PBE gives C15 CaPd2 a density of electronic states g(E) within roughly 0.2 eV on either side of the Fermi level of 0.522 states/eV per atom.

PBEsol predicts that B2 AgCd (-2.4% uniaxial deformation along [111]) has a density of electronic states g(E) within roughly 0.2 eV on either side of the Fermi level of 0.243 states/eV per atom, an avg. Fermi velocity vF of 15.49 10⁵ m/s, a direction-averaged ωp of 9.272 eV, a Drude plasma frequency for light polarized in the basal plane of 9.230 eV, an ωp ∥ c of 9.356 eV and a product of resistivity and electron mean free path, averaged over directions of 8.836 10⁻¹⁶ Ω m².

r2SCAN+SOC gives TiNbC [P3m1] a density of electronic states g(E) within roughly 0.2 eV on either side of the Fermi level of 0.940 states/eV per atom and an avg. Fermi velocity vF of 2.705 10⁵ m/s.

LDA predicts that the (110) face of TiNbGa2 [Pmmm] (11.4 Å thick) has a density of electronic states g(E) within roughly 0.2 eV on either side of the Fermi level of 0.898 states/eV per atom.

LDA gives HfZrNb2N4 [P-6m2] (on the lattice of HfTaNb2N4) a density of electronic states g(E) within roughly 0.2 eV on either side of the Fermi level of 0.331 states/eV per atom.

LDA predicts that CaTl3 [Pm-3m] (lattice parameters set to LaTl3 values) has a density of electronic states g(E) within roughly 0.2 eV on either side of the Fermi level of 0.536 states/eV per atom and an avg. Fermi velocity vF of 9.011 10⁵ m/s.

MS2 gives TaMo [P4/nmm] a density of electronic states g(E) within roughly 0.2 eV on either side of the Fermi level of 0.608 states/eV per atom and an avg. Fermi velocity vF of 7.042 10⁵ m/s.

PW91 predicts that WMo2Pt [P4/mmm] has a density of electronic states g(E) within roughly 0.2 eV on either side of the Fermi level of 0.833 states/eV per atom and an avg. Fermi velocity vF of 5.868 10⁵ m/s.

WC+SOC gives phi-AgIn2 a density of electronic states g(E) within roughly 0.2 eV on either side of the Fermi level of 0.389 states/eV per atom.

PBEsol predicts that MoZn3 [P63/mmc] (remark: doubtful) has a density of electronic states g(E) within roughly 0.2 eV on either side of the Fermi level of 0.273 states/eV per atom.

PBEsol gives rock-salt HfC [Fm-3m] a density of electronic states g(E) within roughly 0.2 eV on either side of the Fermi level of 0.144 states/eV per atom, a direction-averaged ωp of 3.541 eV and a product of resistivity and electron mean free path, averaged over directions of 27.29 10⁻¹⁶ Ω m².

PBEsol predicts that Ta3Ru2Ti [P4/mmm] has a density of electronic states g(E) within roughly 0.2 eV on either side of the Fermi level of 0.698 states/eV per atom, a Hill shear modulus of 64.53 GPa, a VRH Young's modulus of 177.0 GPa, an elastic constant C11 of 283.5 GPa, an elastic constant C12 of 238.5 GPa and an elastic constant C13 of 182.4 GPa.

r²SCAN gives W a density of electronic states g(E) within roughly 0.2 eV on either side of the Fermi level of 0.395 states/eV per atom, an avg. Fermi velocity vF of 8.558 10⁵ m/s, a direction-averaged ωp of 7.514 eV and a product of resistivity and electron mean free path, averaged over directions of 8.902 10⁻¹⁶ Ω m². Measurements on it find a plasma energy of 6.41 eV (Drude fit by eye to infrared optical constants). Measurements on W (Im-3m) find a product of resistivity and mean free path of 10.1 10⁻¹⁶ Ω m² (film, by Fuchs' model, Fuchs-Sondheimer fit of resistivity against thickness).

PBEsol gives Au5Ag [R32] a density of electronic states g(E) within roughly 0.2 eV on either side of the Fermi level of 0.308 states/eV per atom, a direction-averaged ωp of 8.051 eV, a Drude plasma frequency for light polarized in the basal plane of 8.102 eV, an ωp ∥ c of 7.946 eV, a product of resistivity and electron mean free path, averaged over directions of 9.121 10⁻¹⁶ Ω m² and a ρ0λ within the basal plane of 8.958 10⁻¹⁶ Ω m².

PBEsol predicts that MoVC2 [R-3m] has a density of electronic states g(E) within roughly 0.2 eV on either side of the Fermi level of 0.548 states/eV per atom and an avg. Fermi velocity vF of 5.294 10⁵ m/s.

PW91 gives the (100) face of Au3In [Pmmn] (7.1 Å thick) a density of electronic states g(E) within roughly 0.2 eV on either side of the Fermi level of 0.436 states/eV per atom.

PBEsol gives ZnGa2 [Fm-3m] a density of electronic states g(E) within roughly 0.2 eV on either side of the Fermi level of 0.333 states/eV per atom, a direction-averaged ωp of 9.343 eV and a product of resistivity and electron mean free path, averaged over directions of 7.707 10⁻¹⁶ Ω m².

PBE+U predicts that PtCoO2 delafossite (+4.5% equibiaxial strain in (0001)) (remark: doubtful) has a density of electronic states g(E) within roughly 0.2 eV on either side of the Fermi level of 0.115 states/eV per atom.

LDA predicts that HfTaC [R3m] has a density of electronic states g(E) within roughly 0.2 eV on either side of the Fermi level of 0.597 states/eV per atom and an avg. Fermi velocity vF of 4.199 10⁵ m/s.

rSCAN predicts that Ta2TiCN2 [Pm] has a density of electronic states g(E) within roughly 0.2 eV on either side of the Fermi level of 0.340 states/eV per atom.

PBE gives WZrTi2N2 [Amm2] a density of electronic states g(E) within roughly 0.2 eV on either side of the Fermi level of 0.552 states/eV per atom.

RPBE gives alpha-Ta a density of electronic states g(E) within roughly 0.2 eV on either side of the Fermi level of 1.296 states/eV per atom and an avg. Fermi velocity vF of 6.130 10⁵ m/s.

PBEsol predicts that hcp Cd [P6_3/mmc] (-1.5% equibiaxial strain in (10-10)) (remark: doubtful) has a density of electronic states g(E) within roughly 0.2 eV on either side of the Fermi level of 0.224 states/eV per atom and an E(ε) − E(0) of 3.822 meV per atom.

PBEsol predicts that ordered W0.5Mo0.5 [P4/nmm] has a density of electronic states g(E) within roughly 0.2 eV on either side of the Fermi level of 0.513 states/eV per atom, an avg. Fermi velocity vF of 5.285 10⁵ m/s, a direction-averaged ωp of 7.618 eV, a Drude plasma frequency for light polarized in the basal plane of 7.681 eV, an ωp ∥ c of 7.491 eV and a product of resistivity and electron mean free path, averaged over directions of 7.599 10⁻¹⁶ Ω m².

LDA (VWN) gives rock-salt YSb (lattice parameters set to LaSb values) a density of electronic states g(E) within roughly 0.2 eV on either side of the Fermi level of 0.140 states/eV per atom.

PBEsol predicts that B2 RuTi has a density of electronic states g(E) within roughly 0.2 eV on either side of the Fermi level of 0.262 states/eV per atom, an avg. Fermi velocity vF of 6.898 10⁵ m/s, a Hill shear modulus of 116.9 GPa, a VRH Young's modulus of 300.9 GPa, an elastic constant C11 of 452.4 GPa and an elastic constant C12 of 126.3 GPa.

PBEsol gives BeSTe4 [I-4] a density of electronic states g(E) within roughly 0.2 eV on either side of the Fermi level of 0.210 states/eV per atom.

PBE+SOC gives AlB2-type LuB2 [P6/mmm] a density of electronic states g(E) within roughly 0.2 eV on either side of the Fermi level of 0.296 states/eV per atom and an avg. Fermi velocity vF of 6.795 10⁵ m/s.

PBEsol gives Hf2CN [P4/mmm] a density of electronic states g(E) within roughly 0.2 eV on either side of the Fermi level of 0.219 states/eV per atom, an avg. Fermi velocity vF of 9.043 10⁵ m/s, a direction-averaged ωp of 6.481 eV, a Drude plasma frequency for light polarized in the basal plane of 6.338 eV, an ωp ∥ c of 6.756 eV and a product of resistivity and electron mean free path, averaged over directions of 11.09 10⁻¹⁶ Ω m².

revPBE gives CaNi2 [Fd-3m] (lattice parameters set to CaPd2 values) a density of electronic states g(E) within roughly 0.2 eV on either side of the Fermi level of 1.080 states/eV per atom, a spin polarisation in the vicinity of the Fermi level of -32.34 % and a largest local magnetic moment (spin contribution) of 0.279 μ_B.

MS2 gives Na [Im-3m] a density of electronic states g(E) within roughly 0.2 eV on either side of the Fermi level of 0.471 states/eV per atom and an avg. Fermi velocity vF of 10.58 10⁵ m/s.

PBE+SOC predicts that ordered Hf0.5Zr0.5C [R-3m] has a density of electronic states g(E) within roughly 0.2 eV on either side of the Fermi level of 0.138 states/eV per atom.